With vdW-DF3-opt2, we obtain for wolframite-type magnesium wolframate [P2/c] a polycrystalline shear modulus G of 66.5 GPa, a tensile modulus (isotropic) of 173 GPa, an isotropic transverse contraction ratio of 0.299, an elastic stiffness c11 of 218 GPa, an elastic stiffness c12 of 100 GPa and an elastic stiffness c13 of 99.6 GPa. With DFT-LDA, we obtain for beta-brass (ZnCu) a polycrystalline shear modulus G of 39.1 GPa, a tensile modulus (isotropic) of 108 GPa, an isotropic transverse contraction ratio of 0.384, an elastic stiffness c11 of 163 GPa, an elastic stiffness c12 of 152 GPa and an elastic stiffness c13 of 152 GPa. Measurements on it find a shear modulus of 36.9 GPa (298 K, Hill average of single-crystal elastic constants, ultrasonic), a Poisson's ratio of 0.356 (298 K, adiabatic, Hill average of single-crystal elastic constants, ultrasonic), a C11 of 129.1 GPa (single crystal) and a C12 of 109.7 GPa (experiment). Measurements on ZnCu (bcc) find a Young's modulus of 98.067 GPa (polycrystal). With HSE, we obtain for chalcopyrite silver selenogallate [I$\bar{4}$2d] a polycrystalline shear modulus G of 19.4 GPa, a tensile modulus (isotropic) of 52.1 GPa, an isotropic transverse contraction ratio of 0.341, an elastic stiffness c11 of 74.3 GPa, an elastic stiffness c12 of 45.9 GPa and an elastic stiffness c13 of 46.6 GPa. In the lab, it shows a C11 of 80.1 GPa (inelastic neutron scattering), a C12 of 51.6 GPa (inelastic neutron scattering) and a C13 of 52.6 GPa (inelastic neutron scattering). Calculations on EuO [Fm-3m] with rev-vdW-DF2 yield a polycrystalline shear modulus G of 67.7 GPa, a tensile modulus (isotropic) of 168 GPa, an isotropic transverse contraction ratio of 0.238, an elastic stiffness c11 of 226 GPa, an elastic stiffness c12 of 46.9 GPa and an elastic stiffness c13 of 46.9 GPa. Experiment gives it a C11 of 192 GPa (78 K) and a C12 of 42.5 GPa (single crystal, 78 K, ultrasonic velocities). With rev-vdW-DF2, we obtain for Mn$_4$Be$_3$Si$_3$O$_{12}$S [P$\bar{4}$3n] a polycrystalline shear modulus G of 42.5 GPa, a tensile modulus (isotropic) of 113 GPa, an isotropic transverse contraction ratio of 0.336, an elastic stiffness c11 of 158 GPa, an elastic stiffness c12 of 93.6 GPa and an elastic stiffness c13 of 93.6 GPa. Calculations on diamond-cubic Ge [Fd-3m] with BLYP yield a polycrystalline shear modulus G of 40.3 GPa, a tensile modulus (isotropic) of 93.9 GPa, an isotropic transverse contraction ratio of 0.166, an elastic stiffness c11 of 87.8 GPa, an elastic stiffness c12 of 26.4 GPa and an elastic stiffness c13 of 26.4 GPa. When it is measured, the shear modulus is 53.82 GPa (298 K, quasi-isotropic), the Young's modulus is 131.1 GPa (298 K), the Poisson's ratio is 0.28, the C11 is 128.53 GPa (single crystal, 293 K, high purity) and the C12 is 48.3 GPa (single crystal, 300 K). Calculations on PGO [P3] with r2SCANh yield a polycrystalline shear modulus G of 23.3 GPa, a tensile modulus (isotropic) of 57.9 GPa, an isotropic transverse contraction ratio of 0.242, an elastic stiffness c11 of 69.3 GPa, an elastic stiffness c12 of 25.5 GPa and an elastic stiffness c13 of 15.5 GPa. Experimentally, Pb5Ge3O11 (P3) has a shear modulus of 23.91 GPa (trigonal, single crystal, 298 K, Hill average of single-crystal constants, adiabatic, resonance), a Poisson's ratio of 0.249 (trigonal, single crystal, 298 K, Hill average of single-crystal constants, adiabatic, ultrasonic pulse), a C11 of 68 GPa (298 K, ultrasonic), a C12 of 25.2 GPa (298 K, ultrasonic pulse superposition) and a C13 of 17.9 GPa (298 K, ultrasonic pulse superposition).